formula & symmetry & functional & result & experiment \\
\hline
CuLiAsO$_4$ & Imma & r2SCAN & density 5.00 g/cm³; energy above competing phases 43 meV/atom; cohesive energy 4.23 eV/atom & - \\
NbAs$_2$ & C2/m & PBEsol & lattice constant a 9.334 Å; lattice constant b 3.365 Å; lattice constant c 7.772 Å; density 7.583 g/cm³; mean distance to the nearest neighbour 2.597 Å; β of the conventional cell 119.4 ° & a = 9.356, b = 3.383, c = 7.797 Å (powder X-ray diffraction, on the paper's own axes), density 7.41 g/cm³ (monoclinic) \\